Calculated properties

| Formula | Space group | System | Theory | Remark | Result | measured |
|---|---|---|---|---|---|---|
| C17H17BrClNO3 | P-1 | - | r2SCAN + SOC | - | valence spin splitting 0.00 meV; valence spin splitting coefficient α 0.00 eV Å; conduction spin splitting 0.00 meV; conduction spin splitting coefficient α 0.00 eV Å | - |
| Ba3ThSe5S2 | Imm2 | interstitial H, in the growth that favours it most | r2SCAN+rVV10 with HSE06 band edges | further charges may be stable | formation energy with Fermi level in mid gap 0.76 eV | - |
| CaYb2O4 | Pnma | - | r2SCAN meta-GGA | - | calculated band gap 0.49 eV | - |
| (101) Gd2Mo3O12 surface | P-42_1m | top layer O, then O and O, from the bulk band edges | r2SCAN meta-GGA | - | surface electron affinity 3.64 eV | - |
| TiC(100) (Fm-3m)/AlGaAs2(100) (P-4m2) [zincblende (110)] | - | - | r2SCAN+rVV10 | - | shortest distance across 1.95 Å; interface dipole 0.304 eV | - |
| CsCl-type ScPd | - | - | DFT (PBEsol) | - | volume 17.4 Å³ per atom | volume = 17.69 Å³/atom (diffraction) |
| Cs4RbF6 | R-3c | - | r2SCAN meta-GGA | - | formation energy -2.58 eV per atom | - |
| Mg4In3Sn2 | P-1 | - | r2SCAN meta-GGA | - | unscreened plasma energy of free electrons 6.87 eV; least unscreened plasma energy over polarisations 6.10 eV; lowest plasmon 12.03 eV; plasmonic quality −ε1/ε2 at 633 nm 1.1; sunlight absorbed by an opaque piece 17 %; daylight through a 10 nm film 13 % | - |
| Co6Si2B | P-62m | (10-10) surface, ending in Co over Si | r2SCAN meta-GGA | - | tensile surface stress averaged over directions 2.9 N/m | - |
| SrCa5S6 | C2/m | - | r2SCAN meta-GGA | - | highest polar longitudinal frequency 341 cm-1 | - |
| PtCuAl4 | C2/m | (001) surface, 14.1 Å film | DFT (PBEsol) | - | density of states within about 0.2 eV of the Fermi level 0.392 states/eV per atom | - |
| Co2P | Pnma | - | DFT (PBEsol) | - | shear modulus 91 GPa; Young's modulus 244 GPa | - |
| Bi3ScO6 | R-3 | Pd substituting for Bi (Pd_{Bi}) | r2SCAN, against HSE06's band edges | - | defect's donor level, below the conduction-band bottom 2.64 eV; defect's acceptor level, above the valence-band top 0.82 eV | - |
| Rb6ScSe4 | P6_3mc | - | HSE06 hybrid DFT | - | calculated band gap 0.00 eV | - |
| YP3O9 | Cc | - | r2SCAN meta-GGA | - | largest longitudinal e 0.16 C/m²; largest longitudinal d 3.5 pC/N; largest shear d 4.8 pC/N; size of hydrostatic d 4.2 pC/N; largest longitudinal g 71.3 mV m/N; largest thickness coupling k2 1.1 % | - |
| ScInZnSe3 | Cmcm | neutral missing In atom (v_{In}), 36-atom supercell, elemental reference states | r2SCAN meta-GGA | - | formation energy 0.92 eV | - |
| Sc2AsSe | P6_3/mmc | neutral missing As atom (v_{As}), in the arsenic-rich limit | r2SCAN meta-GGA | - | formation energy 4.29 eV | - |
| V5Co | P2/m | - | BEEF-vdW | - | density of states within about 0.4 eV of the Fermi level 1.213 states/eV per atom | - |
| YPdSn | Pnma | - | r2SCAN meta-GGA | - | formation energy -0.99 eV per atom | - |
| Ti3Pt12Cu | P4/mmm | lattice parameters set to Mn3Pt12Cu values | HSE06 hybrid DFT | - | density of states within about 0.4 eV of the Fermi level 0.457 states/eV per atom | - |
| Na2ZnGe | Cmcm | electrons | HSE06 + SOC | - | Seebeck coefficient at 300 K (doping 1e+18 per cm³) -25 μV/K; Seebeck coefficient at 300 K (doping 1e+19 per cm³) -40 μV/K; Seebeck coefficient at 300 K (doping 1e+20 per cm³) -87 μV/K; Seebeck coefficient at 300 K (doping 1e+21 per cm³) -34 μV/K | - |
| BaCaMg4As4 | Cmmm | - | PET-OMAD-S (machine-learned potential) | - | lowest optical phonon at the zone centre (negative if imaginary) 40.30 cm⁻¹ | - |
| La2CrO6 | C2/c | - | HSE06 hybrid DFT | - | electronic permittivity 4.18; refractive index 2.04; birefringence 0.040; reflectance below the gap 0.118; electronic polarisability 15.7 Å³ per formula unit | - |
| Hf3Zr3AuSb2 | P-62m | - | r2SCAN meta-GGA | - | quadrupole coupling size (Zr) 26.7 MHz; highest NQR line (Zr) 7.23 MHz; field gradient Vzz (Sb) 1.92 ×10²¹ V/m²; field gradient's asymmetry (Sb) 0.00; quadrupole coupling size (Sb) 25.2 MHz; highest NQR line (Sb) 7.56 MHz | - |
| K2CuTaSe4 | Fddd | - | r2SCAN+rVV10 | - | shear modulus 10.2 GPa; Young's modulus 26.7 GPa; Poisson ratio 0.31; density 4.66 g/cm³; hydrostatic bulk modulus 21.5 GPa; universal anisotropy index 2.0 | - |
| B3P2Sb | Imm2 | - | DFT (PBEsol) | - | lattice constant a 3.347 Å; lattice constant b 10.05 Å; lattice constant c 4.761 Å; density 4.480 g/cm³; mean distance to the nearest neighbour 1.994 Å | - |
| hexagonal Laves phase PrOs2 | - | - | r2SCAN meta-GGA | - | mean Bader basin volume (Pr) 17.6 Å³; mean Bader basin volume (Os) 19.7 Å³ | - |
| Ba4Zn3Si5 | P-6m2 | - | r2SCAN meta-GGA | - | reflectance (450 nm) 41 %; reflectance (550 nm) 34 %; reflectance (633 nm) 37 %; reflectance (650 nm) 38 % | - |
| MnFeCoAl | F-43m | - | r2SCAN meta-GGA | - | volume 11.9 Å³ per atom | - |
| BaCu2In | P6_3/mmc | - | r2SCAN meta-GGA | - | quadrupole coupling size (Cu) 32.5 MHz; highest NQR line (Cu) 16.3 MHz; field gradient Vzz (In) 13.1 ×10²¹ V/m²; field gradient's asymmetry (In) 0.00; quadrupole coupling size (In) 245 MHz; highest NQR line (In) 40.8 MHz | - |
| SrB4S7 | Pmn21 | - | r2SCAN meta-GGA | signs depend on the cell's orientation | piezoelectric stress coefficient (e15) 0.05 C/m²; piezoelectric stress coefficient (e24) 0.02 C/m²; piezoelectric stress coefficient (e31) -0.01 C/m²; piezoelectric stress coefficient (e32) -0.02 C/m²; piezoelectric stress coefficient (e33) 0.19 C/m² | - |
| Ag3SiP7 | P21/m | electrons | HSE06 + SOC | - | Seebeck coefficient at 300 K (doping 1e+18 per cm³) -450 μV/K; Seebeck coefficient at 300 K (doping 1e+19 per cm³) -260 μV/K; Seebeck coefficient at 300 K (doping 1e+20 per cm³) -116 μV/K; Seebeck coefficient at 300 K (doping 1e+21 per cm³) -30 μV/K | - |